Simulation summary

* SrAlSiH in P3m1: PBE0@PBE computed smallest direct gap 2.365 eV
* zinc oxide: revPBE computed smallest direct gap 0.763 eV; vs experimental value: band gap 3.2 eV (wurtzite)
* wurtzite MgO in P63mc, on the lattice of ZnO: GW (G0W0 from PBEsol) computed smallest direct gap 5.964 eV; vs experimental value: unstrained MgO (Fm-3m): band gap 7.8 eV
* AlBAs2 in #156: DFT-HSE06 computed smallest direct gap 1.141 eV
* NaSnAs in P63mc, on the lattice of NaSnP: HSE06@PBE computed smallest direct gap 1.902 eV; vs experimental value: unstrained NaSnAs (P63mc): smallest direct gap 0.76 eV (powder, diffuse reflectance)
* rock-salt lithium chloride, 2.5 GPa: r²SCAN+D3(BJ) computed smallest direct gap 7.842 eV; vs experimental value: LiCl (NaCl structure, Fm-3m) at ambient pressure: band gap 9.3 eV
* boron nitride in #187, -3% equibiaxial strain in (0001): rev-vdW-DF2 computed smallest direct gap 4.646 eV; vs experimental value: BN (hexagonal (h-BN), P63/mmc): smallest direct gap 6.4 eV (film, 300 K, photocurrent spectroscopy)
* BaCu2Se2 in #139, lattice fixed to that of BaCu2S2: DFT-r2SCAN computed smallest direct gap 0.434 eV; vs experimental value: unstrained BaCu2Se2 (Pnma): band gap 1.63 eV (diffuse reflectance)
* antifluorite Na2S in Fm-3m: DFT-HSE06 computed smallest direct gap 3.539 eV
* silicon: GW (G0W0 from LDA) computed smallest direct gap 3.197 eV; vs experimental value: smallest direct gap 3.4 eV (diamond, approximate)
* WMoS4 in #8: GLLB-SC computed smallest direct gap 1.957 eV; vs experimental value: WMoS4 (alloy, P63/mmc): smallest direct gap 1.85 eV (photoluminescence)
* silicon carbide in #156: GW (G0W0 from PBE) computed smallest direct gap 3.843 eV; vs experimental value: SiC (3C, F-43m): smallest direct gap 6.0 eV (298 K)
* rock-salt barium sulfide: DFT-PBEsol computed smallest direct gap 2.130 eV; vs experimental value: smallest direct gap 3.94 eV (NaCl structure, 2 K, at X)
* Sn2GeSSe5 in #8, 2D sheet, layer number N = 1: DFT-r2SCAN computed smallest direct gap 0.803 eV
* C in Fd-3m, +0.8% biaxial strain in the (001) plane: GFN1-xTB (tight binding) computed smallest direct gap 5.734 eV; vs experimental value: unstrained C (diamond, Fd-3m): smallest direct gap 7.12 eV (natural diamond, onset of direct absorption, optical absorption)
* orthorhombic CsPbBr3 in Pnma: DFT (LDA) computed smallest direct gap 2.757 eV